Simulation summary

compound; space group; experiment; functional; MLIP-predicted specific heat at constant pressure at 300 K [J/(mol K)]
YAlO3 perovskite; -; heat capacity 91.3 J/(mol K) (298 K, quoted from Aggarwal et al.); a learned potential, quasi-harmonic to first order, at constant pressure, on a structure that the potential relaxed and DFT didn't; 90.5
Ti3Fe2Ga; Fd-3m; -; a learned potential, quasi-harmonic to first order, at constant pressure, without any electrons' part, on a structure that the potential relaxed and DFT didn't; 139.8